Simulation summary

Formula, Symmetry, Case, experimental value, Functional, Remark, Result
fluorite-type CoSi2, Fm-3m, at 5 GPa, "CoSi2 (fluorite, Fm-3m) at ambient pressure: resistivity 15 μΩ cm (298 K, approximate)", DFT (PBEsol), -, intrinsic resistivity at 300 K 8 μΩ cm
Ni2CoF6, P312, -, -, DFT (PBE), -, volume 11 Å³ per atom
NaNCO, R3m, -, -, PBE0, -, calculated band-gap energy 6.7 eV
TcCrSbO6, P-42_1m, -, -, r2SCAN+U, -, E_f -1.9 eV per atom
Ga4CoY, Pmma, -, -, r2SCAN meta-GGA, -, calculated density 7.13 g/cc; decomposition energy ΔEd (compound minus competing phases) 34 meV/atom; cohesion energy 3.83 eV per atom; electronic DOS g(EF) 0.26 per eV per atom
W2ScCsO8, P-3m1, -, -, r2SCAN meta-GGA, -, calculated smallest valence-to-conduction band separation at the same k-point 4.69 eV
thortveitite-type scandium pyrogermanate, -, -, -, r2SCAN meta-GGA, -, calculated density 4.20 g/cc; decomposition energy ΔEd (compound minus competing phases) 10 meV/atom; cohesion energy 6.01 eV per atom
bismuth sulfochloride, Pnma, -, "formation enthalpy -208 kJ/mol (at 298 K, from decomposition pressures)", optB86b-vdW, -, E_f -0.8 eV per atom
silver dicyanamide, Cmcm, -, -, r2SCAN+rVV10, without LO-TO splitting, ω_max(Γ) 2389 cm⁻¹
mercuric oxide, Pccn, -, "HgO (Pnma): cohesive energy 401.32 kJ/mol, or 2.0797 eV per atom (298 K); HgO (montroydite, orthorhombic, Pnma): density 11.14 g/cm³", r2SCAN+rVV10, -, calculated density 10.86 g/cc; cohesion energy 2.22 eV per atom
SnIn6Rh3, R-3m, "(11-20) surface, another cut", -, r2SCAN meta-GGA, -, workfunction 4.1 eV
SiTa, P6_3/mmc, -, -, DFT (PBEsol), -, calculated band-gap energy 0.0 eV